Calculated properties

When BeCdSi2P4 [I-4] is calculated with DFT-r2SCAN, the lattice thermal conductivity κ_a at 300 K from r2SCAN BTE calculations is 20.56 W/mK, the BTE-calculated b-direction phonon thermal conductivity κ_ph at 300 K in r2SCAN is 20.56 W/mK, the κ_ph ∥ c (300 K, BTE, r2SCAN) is 19.56 W/mK, the Λ at κ_cum/κ_L = 0.5 (r2SCAN phonon BTE, 300 K) is 227.9 nm, the isotope-pure κ_ph at T = 300 K, averaged over directions (BTE, r2SCAN) is 21.16 W/mK and the four-phonon scattering fraction for heat-carrying modes at 300 K from the Boltzmann transport equation with r2SCAN is 6.3 %. When rock-salt magnesium selenide [Fm-3m] is calculated with DFT-r2SCAN, the lattice thermal conductivity κ_a at 300 K from r2SCAN BTE calculations is 10.68 W/mK, the BTE-calculated b-direction phonon thermal conductivity κ_ph at 300 K in r2SCAN is 10.68 W/mK, the κ_ph ∥ c (300 K, BTE, r2SCAN) is 10.68 W/mK, the Λ at κ_cum/κ_L = 0.5 (r2SCAN phonon BTE, 300 K) is 85.6 nm, the isotope-pure κ_ph at T = 300 K, averaged over directions (BTE, r2SCAN) is 11.04 W/mK and the four-phonon scattering fraction for heat-carrying modes at 300 K from the Boltzmann transport equation with r2SCAN is 20.6 %. We ran DFT-r2SCAN on Ga5As3Te3 [Pmm2] (remark: without scattering by electrons) and found that its lattice thermal conductivity κ_a at 300 K from r2SCAN BTE calculations is 10.54 W/mK, its BTE-calculated b-direction phonon thermal conductivity κ_ph at 300 K in r2SCAN is 4.34 W/mK, its κ_ph ∥ c (300 K, BTE, r2SCAN) is 5.19 W/mK, its isotope-pure κ_ph at T = 300 K, averaged over directions (BTE, r2SCAN) is 6.92 W/mK and its maximum directional lattice thermal conductivity at 300 K from the Boltzmann transport equation with r2SCAN is 10.54 W/mK. We ran DFT-r2SCAN on ZnInGaO4 (IGZO) [R3m] and found that its lattice thermal conductivity κ_a at 300 K from r2SCAN BTE calculations is 25.22 W/mK, its BTE-calculated b-direction phonon thermal conductivity κ_ph at 300 K in r2SCAN is 25.22 W/mK, its κ_ph ∥ c (300 K, BTE, r2SCAN) is 16.75 W/mK, its Λ at κ_cum/κ_L = 0.5 (r2SCAN phonon BTE, 300 K) is 133.0 nm, its isotope-pure κ_ph at T = 300 K, averaged over directions (BTE, r2SCAN) is 22.88 W/mK and its four-phonon scattering fraction for heat-carrying modes at 300 K from the Boltzmann transport equation with r2SCAN is 6.0 %. When BaY2PdO5 [P4/mbm] is calculated with DFT-r2SCAN, the lattice thermal conductivity κ_a at 300 K from r2SCAN BTE calculations is 2.87 W/mK, the BTE-calculated b-direction phonon thermal conductivity κ_ph at 300 K in r2SCAN is 2.87 W/mK, the κ_ph ∥ c (300 K, BTE, r2SCAN) is 3.88 W/mK, the Λ at κ_cum/κ_L = 0.5 (r2SCAN phonon BTE, 300 K) is 9.2 nm, the isotope-pure κ_ph at T = 300 K, averaged over directions (BTE, r2SCAN) is 3.23 W/mK and the four-phonon scattering fraction for heat-carrying modes at 300 K from the Boltzmann transport equation with r2SCAN is 9.7 %. When sulvanite-type copper tantalum selenide [P-43m] is calculated with r2SCAN+rVV10, the lattice thermal conductivity κ_a at 300 K from r2SCAN BTE calculations is 6.29 W/mK, the BTE-calculated b-direction phonon thermal conductivity κ_ph at 300 K in r2SCAN is 6.29 W/mK, the κ_ph ∥ c (300 K, BTE, r2SCAN) is 6.29 W/mK, the Λ at κ_cum/κ_L = 0.5 (r2SCAN phonon BTE, 300 K) is 170.9 nm, the isotope-pure κ_ph at T = 300 K, averaged over directions (BTE, r2SCAN) is 6.35 W/mK and the four-phonon scattering fraction for heat-carrying modes at 300 K from the Boltzmann transport equation with r2SCAN is 9.8 %. When BaCu2SnSe4 (barium copper tin selenide) [Ama2] is calculated with r2SCAN+rVV10, the lattice thermal conductivity κ_a at 300 K from r2SCAN BTE calculations is 1.34 W/mK, the BTE-calculated b-direction phonon thermal conductivity κ_ph at 300 K in r2SCAN is 1.08 W/mK, the κ_ph ∥ c (300 K, BTE, r2SCAN) is 1.54 W/mK, the Λ at κ_cum/κ_L = 0.5 (r2SCAN phonon BTE, 300 K) is 38.9 nm, the isotope-pure κ_ph at T = 300 K, averaged over directions (BTE, r2SCAN) is 1.33 W/mK and the four-phonon scattering fraction for heat-carrying modes at 300 K from the Boltzmann transport equation with r2SCAN is 8.0 %. When rock-salt magnesium monosulfide [Fm-3m] is calculated with r2SCAN+rVV10, the lattice thermal conductivity κ_a at 300 K from r2SCAN BTE calculations is 19.13 W/mK, the BTE-calculated b-direction phonon thermal conductivity κ_ph at 300 K in r2SCAN is 19.13 W/mK, the κ_ph ∥ c (300 K, BTE, r2SCAN) is 19.13 W/mK, the Λ at κ_cum/κ_L = 0.5 (r2SCAN phonon BTE, 300 K) is 20.4 nm, the isotope-pure κ_ph at T = 300 K, averaged over directions (BTE, r2SCAN) is 20.26 W/mK and the four-phonon scattering fraction for heat-carrying modes at 300 K from the Boltzmann transport equation with r2SCAN is 20.3 %. As measured, GaN (P63mc) has a thermal conductivity of 2 W/(cm K) (single crystal, 1e+18 carriers per cm³, in the basal plane, 298 K, n-type, laser flash) and a thermal conductivity of 2 W/(cm K) (single crystal, 1e+18 carriers per cm³, along c, 298 K, n-type, laser flash). When zinc-blende gallium mononitride [F-43m] is calculated with r2SCAN+rVV10, the lattice thermal conductivity κ_a at 300 K from r2SCAN BTE calculations is 234.01 W/mK, the BTE-calculated b-direction phonon thermal conductivity κ_ph at 300 K in r2SCAN is 234.01 W/mK, the κ_ph ∥ c (300 K, BTE, r2SCAN) is 234.01 W/mK, the Λ at κ_cum/κ_L = 0.5 (r2SCAN phonon BTE, 300 K) is 293.2 nm, the isotope-pure κ_ph at T = 300 K, averaged over directions (BTE, r2SCAN) is 334.42 W/mK and the four-phonon scattering fraction for heat-carrying modes at 300 K from the Boltzmann transport equation with r2SCAN is 6.0 %. We ran DFT-r2SCAN on Ca3(BO3)P [P6_3/mmc] and found that its lattice thermal conductivity κ_a at 300 K from r2SCAN BTE calculations is 3.19 W/mK, its BTE-calculated b-direction phonon thermal conductivity κ_ph at 300 K in r2SCAN is 3.19 W/mK, its κ_ph ∥ c (300 K, BTE, r2SCAN) is 3.64 W/mK, its Λ at κ_cum/κ_L = 0.5 (r2SCAN phonon BTE, 300 K) is 14.9 nm, its isotope-pure κ_ph at T = 300 K, averaged over directions (BTE, r2SCAN) is 3.39 W/mK and its four-phonon scattering fraction for heat-carrying modes at 300 K from the Boltzmann transport equation with r2SCAN is 11.2 %. When cubic spinel cadmium indium oxide is calculated with DFT-r2SCAN, the lattice thermal conductivity κ_a at 300 K from r2SCAN BTE calculations is 16.48 W/mK, the BTE-calculated b-direction phonon thermal conductivity κ_ph at 300 K in r2SCAN is 16.48 W/mK, the κ_ph ∥ c (300 K, BTE, r2SCAN) is 16.48 W/mK, the Λ at κ_cum/κ_L = 0.5 (r2SCAN phonon BTE, 300 K) is 165.6 nm, the isotope-pure κ_ph at T = 300 K, averaged over directions (BTE, r2SCAN) is 16.61 W/mK and the four-phonon scattering fraction for heat-carrying modes at 300 K from the Boltzmann transport equation with r2SCAN is 5.3 %. When SrSbBr [P2_1/m] is calculated with r2SCAN+rVV10 (remark: without scattering by electrons; metallic, and in good metals electrons carry most of the heat; the lattice part leaves out scattering by electrons, so may be too high), the lattice thermal conductivity κ_a at 300 K from r2SCAN BTE calculations is 2.65 W/mK, the BTE-calculated b-direction phonon thermal conductivity κ_ph at 300 K in r2SCAN is 2.87 W/mK, the κ_ph ∥ c (300 K, BTE, r2SCAN) is 1.59 W/mK, the isotope-pure κ_ph at T = 300 K, averaged over directions (BTE, r2SCAN) is 2.39 W/mK and the maximum directional lattice thermal conductivity at 300 K from the Boltzmann transport equation with r2SCAN is 2.87 W/mK. When rock-salt barium monosulfide [Fm-3m] is calculated with DFT-r2SCAN, the lattice thermal conductivity κ_a at 300 K from r2SCAN BTE calculations is 7.59 W/mK, the BTE-calculated b-direction phonon thermal conductivity κ_ph at 300 K in r2SCAN is 7.59 W/mK, the κ_ph ∥ c (300 K, BTE, r2SCAN) is 7.59 W/mK, the Λ at κ_cum/κ_L = 0.5 (r2SCAN phonon BTE, 300 K) is 177.1 nm, the isotope-pure κ_ph at T = 300 K, averaged over directions (BTE, r2SCAN) is 7.62 W/mK and the four-phonon scattering fraction for heat-carrying modes at 300 K from the Boltzmann transport equation with r2SCAN is 13.1 %. Measurements on GaP (F-43m) find a thermal conductivity of 0.8 W/(cm K), or 80 W/(m K) (zincblende, 300 K). We ran DFT-r2SCAN on GaP (gallium monophosphide) and found that its lattice thermal conductivity κ_a at 300 K from r2SCAN BTE calculations is 102.09 W/mK, its BTE-calculated b-direction phonon thermal conductivity κ_ph at 300 K in r2SCAN is 102.09 W/mK, its κ_ph ∥ c (300 K, BTE, r2SCAN) is 102.09 W/mK, its Λ at κ_cum/κ_L = 0.5 (r2SCAN phonon BTE, 300 K) is 729.9 nm, its isotope-pure κ_ph at T = 300 K, averaged over directions (BTE, r2SCAN) is 113.06 W/mK and its four-phonon scattering fraction for heat-carrying modes at 300 K from the Boltzmann transport equation with r2SCAN is 14.8 %. When CuGaTe2 (I-42d) is measured, the thermal conductivity is 0.064 W/(cm K), or 6.4 W/(m K) (chalcopyrite) and the thermal conductivity is 6.7 W/(m K) (300 K, less the electrons' part, lattice part). We ran DFT-r2SCAN on chalcopyrite CuGaTe2 [I-42d] and found that its lattice thermal conductivity κ_a at 300 K from r2SCAN BTE calculations is 11.71 W/mK, its BTE-calculated b-direction phonon thermal conductivity κ_ph at 300 K in r2SCAN is 11.71 W/mK, its κ_ph ∥ c (300 K, BTE, r2SCAN) is 11.77 W/mK, its Λ at κ_cum/κ_L = 0.5 (r2SCAN phonon BTE, 300 K) is 171.0 nm, its isotope-pure κ_ph at T = 300 K, averaged over directions (BTE, r2SCAN) is 11.97 W/mK and its four-phonon scattering fraction for heat-carrying modes at 300 K from the Boltzmann transport equation with r2SCAN is 15.3 %. When YAlSe3 [Pm] is calculated with DFT-r2SCAN, the lattice thermal conductivity κ_a at 300 K from r2SCAN BTE calculations is 0.70 W/mK, the BTE-calculated b-direction phonon thermal conductivity κ_ph at 300 K in r2SCAN is 2.87 W/mK, the κ_ph ∥ c (300 K, BTE, r2SCAN) is 0.96 W/mK, the Λ at κ_cum/κ_L = 0.5 (r2SCAN phonon BTE, 300 K) is 8.3 nm, the isotope-pure κ_ph at T = 300 K, averaged over directions (BTE, r2SCAN) is 1.57 W/mK and the four-phonon scattering fraction for heat-carrying modes at 300 K from the Boltzmann transport equation with r2SCAN is 23.2 %. When KInSb3P [Pnma] is calculated with DFT-r2SCAN (remark: without scattering by electrons), the lattice thermal conductivity κ_a at 300 K from r2SCAN BTE calculations is 0.71 W/mK, the BTE-calculated b-direction phonon thermal conductivity κ_ph at 300 K in r2SCAN is 2.91 W/mK, the κ_ph ∥ c (300 K, BTE, r2SCAN) is 0.54 W/mK, the isotope-pure κ_ph at T = 300 K, averaged over directions (BTE, r2SCAN) is 1.39 W/mK and the maximum directional lattice thermal conductivity at 300 K from the Boltzmann transport equation with r2SCAN is 2.91 W/mK. In experiments on MgTiO3 (R-3), the thermal conductivity is 7.53 W/(m K) (commercial dielectric ceramic grade) and the thermal conductivity is 6.7 W/(m K) (ceramic, 298 K, 1.7% porosity). We ran r2SCAN+rVV10 on ilmenite magnesium titanium trioxide and found that its lattice thermal conductivity κ_a at 300 K from r2SCAN BTE calculations is 13.37 W/mK, its BTE-calculated b-direction phonon thermal conductivity κ_ph at 300 K in r2SCAN is 13.37 W/mK, its κ_ph ∥ c (300 K, BTE, r2SCAN) is 12.32 W/mK, its Λ at κ_cum/κ_L = 0.5 (r2SCAN phonon BTE, 300 K) is 52.5 nm, its isotope-pure κ_ph at T = 300 K, averaged over directions (BTE, r2SCAN) is 13.18 W/mK and its four-phonon scattering fraction for heat-carrying modes at 300 K from the Boltzmann transport equation with r2SCAN is 4.1 %. When Na2Ti3O7-type lithium trititanate is calculated with DFT-r2SCAN, the lattice thermal conductivity κ_a at 300 K from r2SCAN BTE calculations is 2.55 W/mK, the BTE-calculated b-direction phonon thermal conductivity κ_ph at 300 K in r2SCAN is 6.85 W/mK, the κ_ph ∥ c (300 K, BTE, r2SCAN) is 4.97 W/mK, the Λ at κ_cum/κ_L = 0.5 (r2SCAN phonon BTE, 300 K) is 23.6 nm, the isotope-pure κ_ph at T = 300 K, averaged over directions (BTE, r2SCAN) is 4.73 W/mK and the four-phonon scattering fraction for heat-carrying modes at 300 K from the Boltzmann transport equation with r2SCAN is 6.5 %. We ran r2SCAN+rVV10 on BaMg5Sb4 [P-3m1] and found that its lattice thermal conductivity κ_a at 300 K from r2SCAN BTE calculations is 1.23 W/mK, its BTE-calculated b-direction phonon thermal conductivity κ_ph at 300 K in r2SCAN is 1.23 W/mK, its κ_ph ∥ c (300 K, BTE, r2SCAN) is 1.38 W/mK, its Λ at κ_cum/κ_L = 0.5 (r2SCAN phonon BTE, 300 K) is 7.4 nm, its isotope-pure κ_ph at T = 300 K, averaged over directions (BTE, r2SCAN) is 1.29 W/mK and its four-phonon scattering fraction for heat-carrying modes at 300 K from the Boltzmann transport equation with r2SCAN is 16.2 %.